Crystal	Space group	System	experiment	Functional	Result
Ru2PrGe2	I4/mmm	-	-	r²SCAN	resistivity at 300 K (a) 24 μΩ cm; resistivity at 300 K (c) 10 μΩ cm
Ti2P2O9	P2_1/c	uniaxial [010] strain of +1.6%	unstrained Ti2P2O9 (P-1): volume = 14.88 Å³/atom (diffraction)	PBEsol	volume 15.7 Å³ per atom